In3ZrF7 (space group P1) was studied in r2SCAN+rVV10, where its energy above hull equals 60 meV/atom, its cohesive energy equals 4.66 eV/atom and its density equals 4.90 g/cm³.
Within r2SCAN+U+rVV10, Mn3F8·12H2O (space group P-1) is found to have an electrons per atom (filled shells, F 2p) of 5.6 and a band centre from the valence band top (filled shells, F 2p) of -4.57 eV.
hexagonal cadmium telluride (+1% [0001] uniaxial strain, lateral dimensions fixed) was studied in DFT (LDA), where its theoretical smallest direct gap equals 0.582 eV. Measurements on CdTe (P63mc) find a band gap of 1.47 eV (film, UV-Vis absorption).
Within r2SCAN with HSE06 band edges, Yb incorporated on the Mg sublattice in rhombohedral ordered MgSe0.5S0.5 (space group R-3m) (at the defect's most favorable μ limit) is found to have a formation energy with Fermi level in mid gap of 0.45 eV.
Within r2SCAN+rVV10, the (0001) surface of Ba3ZnTe2S3 (space group P63/m) is found to have a surface energy of 0.5 J/m2.
wurtzite beryllium telluride was studied in DFT-HSE06, where its theoretical least direct gap equals 3.51 eV and its theoretical band gap with spin-orbit coupling equals 2.60 eV. Experiment gives BeTe (F-43m) a band gap of 2.8 eV (indirect). Experiment gives BeTe (zinc blende, F-43m) a smallest direct gap of 4.1 eV (300 K, optical reflection).
Within DFT-r2SCAN, Na2RhP2 (space group P4/mbm) is found to have a reflectance (450 nm) of 29 %, a reflectance (550 nm) of 30 %, a reflectance (633 nm) of 27 % and a reflectance (650 nm) of 24 %.
Within r2SCAN with HSE06's shift, glassy Ta0.42Ge0.28Ti0.19Zr0.11O2.21 (remark: a learned potential made the glass) is found to have a theoretical Tauc gap of 4.63 eV and a refractive index at 633 nm of 2.004.
NiTiTeO6 (space group P-31c) was studied in r2SCAN+U shifted to the HSE06 gap, where its onset of direct absorption at 1 per μm equals 4.22 eV, its theoretical onset above band gap equals 0.34 eV, its onset of direct absorption at 10 per μm equals 4.44 eV, its direct absorption at 589 nm equals 0.00 per μm and its efficiency of an ideal solar cell 0.5 μm thick by direct absorption equals 0.0 %.
monoclinic Al3NbO4(PO4)2 (space group C2) was studied in DFT-r2SCAN, where its formation energy equals -2.9 eV/atom.
orthorhombic Ti2NbAl3 (space group Cmmm) was studied in DFT-r2SCAN, where its mean Bader charge (Ti) equals 0.89 e, its mean Bader charge (Nb) equals -0.30 e and its mean Bader charge (Al) equals -0.50 e.
Within DFT-PBEsol, Mg3HgS4 (space group P-43m) (at 2 GPa) is found to have a volume of 22 Å³/atom.
glassy Ge15Sb11Se28Te46 was studied in DFT-r2SCAN (remark: a learned potential made the glass), where its static dielectric constant equals 25.473.
Holes in cubic Y2C3 (yttrium sesquicarbide) (space group I-43d) was studied in HSE06 + SOC, where its Seebeck coefficient at 300 K (doping 1e+18 per cm³) equals -11 μV/K, its Seebeck coefficient at 300 K (doping 1e+19 per cm³) equals -10 μV/K, its Seebeck coefficient at 300 K (doping 1e+20 per cm³) equals -4 μV/K and its Seebeck coefficient at 300 K (doping 1e+21 per cm³) equals 39 μV/K.
Within DFT-r2SCAN, rhombohedral Y2PtTe2 (space group R-3m) is found to have a formation energy of -1.2 eV/atom.
orthorhombic Fe2O3 (iron(III) oxide) (space group Pna2_1) was studied in r2SCAN+U, where its shear modulus equals 65.6 GPa, its Young's modulus equals 176 GPa, its Poisson ratio equals 0.34, its density equals 4.97 g/cm³, its hydrostatic bulk modulus equals 185 GPa and its universal anisotropy index equals 0.16. Experimentally, Fe2O3 (epsilon, orthorhombic, Pna21) has a bulk modulus of 173 GPa (nanostructure, synchrotron powder XRD in diamond anvil cell). Experimentally, Fe2O3 (hematite, R-3c) has a shear modulus of 92.8 GPa (298 K), a Young's modulus of 275 GPa, a Poisson's ratio of 0.308 (polycrystal, 298 K, ultrasonic interferometry) and a density of 5.27 g/cm³ (initial density before shock).